tetragonal H1 Ni1 Pd1 (P4/mmm), j: 0.1, double counting: fixed, kelvin: 600 | PBEsol+DMFT at 600 K with J = 0.1 eV and a fixed double counting, paramagnetic | paramagnet's gap by DMFT 0.0 eV | mass enhancement by DMFT 3.6 | electronic heat capacity coefficient γ by DMFT, per formula unit 20.7 mJ/(mol K²) | paramagnet's largest lasting local moment along one axis by DMFT 0.5 μB | largest instantaneous local moment along one axis by DMFT 1.00 μB
tetragonal Al1 Mg1 Mn2 Ni4 (P4/mmm), double counting: fixed, kelvin: 600 | PBEsol+DMFT at 600 K with a fixed double counting, paramagnetic | paramagnet's gap by DMFT 0.0 eV | paramagnet's largest lasting local moment along one axis by DMFT 3.5 μB | largest instantaneous local moment along one axis by DMFT 3.67 μB
RaRhO3 (P63/mmc), double counting: following, kelvin: 600 | PBEsol+DMFT at 600 K, paramagnetic | paramagnet's gap by DMFT 0.0 eV | mass enhancement by DMFT 1.2 | electronic heat capacity coefficient γ by DMFT, per formula unit 13.0 mJ/(mol K²) | paramagnet's largest lasting local moment along one axis by DMFT 0.2 μB | largest instantaneous local moment along one axis by DMFT 1.36 μB
tetragonal Co2 Ga2 Ni1 (I4/mmm), double counting: fixed, kelvin: 600 | PBEsol+DMFT at 600 K with a fixed double counting, paramagnetic | paramagnet's gap by DMFT 0.0 eV | mass enhancement by DMFT 2.6 | electronic heat capacity coefficient γ by DMFT, per formula unit 50.7 mJ/(mol K²) | paramagnet's largest lasting local moment along one axis by DMFT 0.8 μB | largest instantaneous local moment along one axis by DMFT 1.56 μB
tetragonal Co1 F6 Pd1 Tl2 (P4/mmm), double counting: following, kelvin: 600 | PBEsol+DMFT at 600 K, paramagnetic | paramagnet's gap by DMFT 3.0 eV | paramagnet's largest lasting local moment along one axis by DMFT 2.9 μB | largest instantaneous local moment along one axis by DMFT 2.94 μB
Rb2FeTe2 (Ibam), double counting: following, kelvin: 600 | PBEsol+DMFT at 600 K, paramagnetic | paramagnet's gap by DMFT 1.2 eV | paramagnet's largest lasting local moment along one axis by DMFT 3.8 μB | largest instantaneous local moment along one axis by DMFT 3.83 μB
low-temperature orthorhombic La2NiO4, double counting: following, kelvin: 600 | PBEsol+DMFT at 600 K, paramagnetic | paramagnet's gap by DMFT 1.7 eV | paramagnet's largest lasting local moment along one axis by DMFT 1.8 μB | largest instantaneous local moment along one axis by DMFT 1.89 μB; vs lab value: La2NiO4 (Cmce): optical gap 4.0 eV (for charge-transfer excitations, at an unstated temperature)
cubic perovskite SrCrO3 (Pm-3m), double counting: following, kelvin: 600 | PBEsol+DMFT at 600 K, paramagnetic | paramagnet's gap by DMFT 0.0 eV | mass enhancement by DMFT 3.2 | electronic heat capacity coefficient γ by DMFT, per formula unit 25.6 mJ/(mol K²) | paramagnet's largest lasting local moment along one axis by DMFT 1.7 μB | largest instantaneous local moment along one axis by DMFT 2.27 μB
monoclinic Co3 Se2 Te2 (C2/m), double counting: fixed, kelvin: 600 | PBEsol+DMFT at 600 K with a fixed double counting, paramagnetic | paramagnet's gap by DMFT 0.0 eV | mass enhancement by DMFT 2.2 | electronic heat capacity coefficient γ by DMFT, per formula unit 32.0 mJ/(mol K²) | paramagnet's largest lasting local moment along one axis by DMFT 1.0 μB | largest instantaneous local moment along one axis by DMFT 1.64 μB
monoclinic Cr1 K2 Te2 (C2/m), double counting: following, kelvin: 600 | PBEsol+DMFT at 600 K, paramagnetic | paramagnet's gap by DMFT 0.0 eV | paramagnet's largest lasting local moment along one axis by DMFT 4.1 μB | largest instantaneous local moment along one axis by DMFT 4.20 μB
La3Ni4Ge4 (Immm) | PBEsol+DMFT at 600 K with a fixed double counting, paramagnetic | paramagnet's gap by DMFT 0.0 eV | mass enhancement by DMFT 1.2 | electronic heat capacity coefficient γ by DMFT, per formula unit 23.9 mJ/(mol K²) | largest instantaneous local moment along one axis by DMFT 1.01 μB | paramagnet's largest lasting local moment along one axis by DMFT 0.1 μB
tetragonal Co2 Ni1 Pd1 (P4/nmm), double counting: fixed, kelvin: 600 | PBEsol+DMFT at 600 K with a fixed double counting, paramagnetic | paramagnet's gap by DMFT 0.0 eV | mass enhancement by DMFT 3.1 | electronic heat capacity coefficient γ by DMFT, per formula unit 110.8 mJ/(mol K²) | paramagnet's largest lasting local moment along one axis by DMFT 1.4 μB | largest instantaneous local moment along one axis by DMFT 1.81 μB